## film of cubic Fe(110) on rhombohedral Ba3As2O8(01-12)
r2SCAN+rVV10 with HSE06 band edges results
remark: this method failed a lab check: a barrier's change between two metals on one substrate
Schottky barrier height for electrons: 1.97 eV
Schottky barrier height for holes: 4.30 eV

## MgCdTe2 (magnesium cadmium telluride) (#122), tellurium vacancy (V_Te)
r2SCAN+rVV10 with HSE06 band edges results
remark: further charges may be stable
zero-phonon transition energy for hole capture by the q = +1 defect: 1.55 eV
⟨ħω⟩ (h⁺ capture, initial q = +1): 10 meV
classical energy barrier for hole capture by multiphonon emission at charge +1: 0.06 eV

## intermetallic BaSr3Zn4 (#123)
r²SCAN results
plasma energy: 4.20 eV
root-mean-square Fermi velocity: 5.56 ×10⁵ m/s
ρ0 × λ: 16.8 ×10⁻¹⁶ Ω m²
ħω_p,min: 4.01 eV
maximum plasma frequency: 4.29 eV
ρλ product along the best axis: 16.3 ×10⁻¹⁶ Ω m²

## intermetallic Ca10MgCd (#139)
MACE-MPA-0 (machine-learned potential) results
V/N: 38.3 Å³/atom

## ScCo2Ag (P4/mmm)
MACE-MPA-0 (machine-learned potential) results
V/N: 14.5 Å³/atom

## amorphous tungsten-titanium (72 at.% W and 28 at.% Ti)
r²SCAN results
remark: a learned potential made the glass; some cells are partly ordered
material density: 14.7 g/cm^3

## intermetallic Mg4PdPt (#12)
r²SCAN results
calculated band gap with SOC: 0.00 eV

## higher manganese silicide Mn4Si7, +1.6% uniaxial strain along [001], other dimensions held
GGA-PBEsol results
hole eff. mass (directional harmonic avg.): 1.996 m_0
total energy per atom referenced to zero strain: 3.574 meV per atom
uniaxial normal stress (compression negative): 6.052 GPa

## MgCd7Te8 (magnesium cadmium telluride) (#216), (210) facet, terminated by half a layer of Te over 4 Cd, from the bulk band edges
HSE results
surface ionization potential (IP): 6.30 eV

## intermetallic Ta2PdPt6 (#12)
r²SCAN results
Ta 5d PDOS at EF (states/eV/Ta atom): 0.54
Pd 4d PDOS at EF (states/eV/Pd atom): 0.33
Pt 5d PDOS at EF (states/eV/Pt atom): 0.36

## SrTaO2N (strontium tantalum oxynitride) (#9)
HSE results
ε∞: 5.61
refractive index: 2.37
optical birefringence: 0.319
normal-incidence reflectance below the band gap: 0.165
αel: 9.52 Å³ per formula unit

## MgTi2O5 (magnesium dititanate) (#4)
r²SCAN results
highest polar longitudinal optical phonon frequency: 897 cm⁻¹

## MnCr2F8 (manganese chromium fluoride) (#121), at 600 K
r2SCAN+U results
third- to second-order force ratio F3/F2 in percent at classical thermal displacements: 24
Γ_4ph as a percentage of Γ_total for heat-carrying phonons: 24
percent of lattice heat conduction due to interband phonon tunneling: 28

## La2HfO5 (lanthanum hafnium oxide) (#62)
r²SCAN results
main component Vzz of the EFG tensor at Hf: 15.5 ×10²¹ V/m²
electric field gradient asymmetry η at the hafnium nucleus: 0.50
Hf quadrupolar coupling constant CQ (absolute value): 1262 MHz
highest NQR transition frequency for Hf: 263 MHz

## BaCaMn2Cl8 (barium calcium manganese chloride) (#147)
HSE results
calculated electronic band gap: 5.45 eV

## intermetallic HfCuSn (#186), +1% uniaxial strain along [1-100]
GGA-PBEsol results
softest optical mode frequency at q = 0 (negative if unstable): 91.48 cm⁻¹

## MgCoNi2C (magnesium cobalt nickel carbide) (#123)
r²SCAN results
V/N: 10.9 Å³/atom

## LaNiO4 (#2)
HSE results
calculated electronic band gap: 2.44 eV

## intermetallic ScZr2Co (110) surface (#62), no spin
r²SCAN results
E_vac − EF: 3.77 eV

## intermetallic MoZn (#11)
r²SCAN results
Im ε_inter at ħω = 3 eV: 24
Im ε_inter at ħω = 5 eV: 11

## CoNi2CuN (P4/mmm)
r²SCAN results
reflectance (λ = 450 nm): 33 %
reflectance (λ = 550 nm): 44 %
reflectance (λ = 633 nm): 48 %
reflectance (λ = 650 nm): 49 %

## intermetallic YScCu2 (#123)
r²SCAN results
elastic shear modulus: 38.9 GPa
modulus of elasticity in tension: 101 GPa
Poisson's coefficient ν: 0.30
D_calc: 5.77 g/cm^3
bulk modulus (K): 83.9 GPa
universal anisotropy index (5G_V/GR + KV/KR − 6): 0.03

## GeO2 (germania) (#46), +1% uniaxial strain along [100]
r²SCAN results
V/N: 19.1 Å³/atom
measured: unstrained GeO2 (P42/mnm): volume = 9.22 Å³/atom (diffraction)

## intermetallic Ti2CuAg3 (#187), +1.5% biaxial strain in the (11-20) plane, other dimensions held
r²SCAN results
electronic density of states near the Fermi level (within about 0.2 eV): 0.728 states/eV per atom
total energy per atom referenced to zero strain: 6.152 meV per atom
average in-plane normal stress (+ tensile, − compressive): 3.931 GPa